DFT results

SnPo (Pnma, #62) by vdW-DF-cx -> magnetic moment per atom 0.00 μB/atom
B1 cesium fluoride by PBE -> C44 7.96 GPa, VRH Poisson's ratio 0.302, isotropic aggregate VP 2.755 km s⁻¹, polycrystalline transverse sound velocity 1.468 km s⁻¹, Debye temperature derived from elastic moduli 159.8 K [experimental value: C44 = 7.03 GPa (NaCl structure, single crystal, 298 K, adiabatic, ultrasonic), Poisson's ratio = 0.318 (Voigt-Reuss-Hill average of Haussühl's measured elastic constants), Debye temperature = 245 K (from measurements near half the Debye temperature)]
LaBiOSe2 (P4/nmm) by r2SCANh -> theoretical bandgap 1.20 eV
cristobalite-type BPO4 (I-4), +0.5% biaxial strain in the (110) plane by PBEsol -> mean atomic volume 10.7 Å³ per atom [experimental value: unstrained BPO4 (I-4): volume = 10.38 Å³/atom (diffraction)]
LiSmS2 (R-3m, #166) by PBEsol (remark: 4f moments left out) -> magnetic moment per atom 0.00 μB/atom
CaIr2P2 (P3_221, #154) by r2SCAN -> mean atomic volume 17.8 Å³ per atom [experimental value: volume = 17.74 Å³/atom (diffraction)]
Ti2Al6SiC (R-3m) by r2SCAN -> hyperbolic bandwidth 0.00 eV, chroma 2, CIELAB lightness 92, a* -1, b* (yellowness/blueness) 1, lowest of the three principal plasma energies 3.59 eV
Ca2ZnN2 (I4/mmm, #139) by r2SCAN -> electron DOS mass 4.93 mₑ, electron effective mass in the lightest direction 0.83 mₑ, interband spacing to the next-higher band at the electron band edge 3.12 eV, hole density-of-states effective mass 2.11 mₑ, hole effective mass in the lightest direction 0.78 mₑ, highest hole effective mass in any crystal direction 4.41 mₑ
ordered LiI0.25Br0.75 (Pm-3m, #221) by PBEsol -> ε∞ (isotropic average) 3.752, polarization-averaged long-wavelength refractive index 1.937, refractive index difference ne − no 0.000
In2GaN3 (P-3m1), +1% biaxial strain in the (0001) plane by PBEsol -> lowest optical phonon frequency at Γ (imaginary shown as negative) 96.25 cm⁻¹
Y2CoAl4Si2 (I4/mmm, #139) by r2SCAN -> density ρ 4.13 g cm⁻³, signed distance to the hull of all other phases (positive above) -40 meV per atom, cohesive energy (E_coh) 4.71 eV atom⁻¹, total DOS at the Fermi energy 0.22 per eV per atom
antifluorite beryllium carbide, at 20 gigapascals by PET-OMAD-S (machine-learned potential) -> mean atomic volume 6.1 Å³ per atom [experimental value: Be2C (Fm-3m) at ambient pressure: volume = 6.77 Å³/atom (diffraction)]
BeHgS2 (R3m, #160) by PET-OMat-S (machine-learned potential) -> bulk modulus B0 63 GPa
Ca2BeN2 (I4/mmm, #139) by r2SCAN -> density ρ 2.69 g cm⁻³, signed distance to the hull of all other phases (positive above) -31 meV per atom, cohesive energy (E_coh) 4.65 eV atom⁻¹
UNi4P2 (P4_2/mnm, #136) by r2SCAN -> mean atomic volume 12.8 Å³ per atom
MoSeTe (R3m, #160), 2D sheet, layer number N = 1 by LDA -> energy of cleavage 0.26 J m-2